Computed values

Compound  Space group  Theory  Remark  Result  measured
Rb2LiTiCl6  C2/m  r²SCAN+U+rVV10  -  energy above hull 0.0 meV/atom; density 2.91 g/cm³  -
Cd5(AsO4)3Cl  P63/m  DFT-r2SCAN  -  energy above hull 0.0 meV/atom; cohesive energy 3.80 eV/atom; density 5.84 g/cm³  -
Li<sub>2</sub>FeP<sub>2</sub>O<sub>8</sub>  P-1, No. 2  r²SCAN+U  -  energy above hull 80 meV/atom; density 3.01 g/cm³  -
NpCs<sub>2</sub>Br<sub>6</sub>  Fm-3m, No. 225  r²SCAN+rVV10  -  energy above hull 0.0 meV/atom; cohesive energy 3.65 eV/atom; density 4.94 g/cm³; formation energy with spin-orbit coupling -2.041 eV/atom  formation enthalpy = -1682 kJ/mol (298.15 K, selected value of the NEA critical review)
PuLaKCl<sub>6</sub>  P-31c, No. 163  r²SCAN+rVV10  -  energy above hull 103 meV/atom; cohesive energy 4.34 eV/atom; density 3.57 g/cm³; formation energy with spin-orbit coupling -2.448 eV/atom  -
SmNdGeBr<sub>2</sub>  P3m1, No. 156  r²SCAN+rVV10  4f levels left out  energy above hull 1 meV/atom; density 5.69 g/cm³  -
AgBiCr2O8  P-3m1  DFT-r2SCAN  -  energy above hull 53 meV/atom; cohesive energy 4.39 eV/atom; density 4.77 g/cm³; formation energy with spin-orbit coupling -1.435 eV/atom  -
As1 Li2 Rb1 S4  I4̄2m, #121  DFT-r2SCAN  -  energy above hull 3 meV/atom; cohesive energy 3.31 eV/atom; density 2.66 g/cm³  -
CdBa<sub>2</sub>PoO<sub>6</sub>  Fm-3m, No. 225  DFT-r2SCAN  -  energy above hull 0.0 meV/atom; cohesive energy 4.38 eV/atom; density 7.38 g/cm³; formation energy with spin-orbit coupling -1.866 eV/atom  -
PtFe<sub>2</sub>I<sub>8</sub>  C2/m, No. 12  r²SCAN+U+rVV10  -  energy above hull 131 meV/atom; density 5.16 g/cm³; formation energy with spin-orbit coupling -0.160 eV/atom  -
AgS<sub>2</sub>  C2/m, No. 12  r²SCAN+rVV10  -  energy above hull 91 meV/atom; cohesive energy 3.11 eV/atom; density 4.55 g/cm³  -
NpCeNa<sub>2</sub>Te<sub>4</sub>  P2/m, No. 10  r²SCAN+rVV10  -  energy above hull 0.0 meV/atom; cohesive energy 4.15 eV/atom; density 5.85 g/cm³; formation energy with spin-orbit coupling -1.424 eV/atom  -